{"formula": "monoclinic CuMnO2", "xc": "PBEsol, Reuss's bound at 300 K, on the crystal relaxed again in that", "compression modulus [GPa]": 96, "expt.": "bulk modulus 116 GPa (monoclinic distorted delafossite, powder, synchrotron XRD in diamond anvil cell)"}
{"formula": "Rh2ZnAl", "sg": "Fm-3m, no. 225", "xc": "r2SCAN meta-GGA", "450 nm reflectance [%]": 52, "550 nm reflectance [%]": 50, "633 nm reflectance [%]": 51, "650 nm reflectance [%]": 52}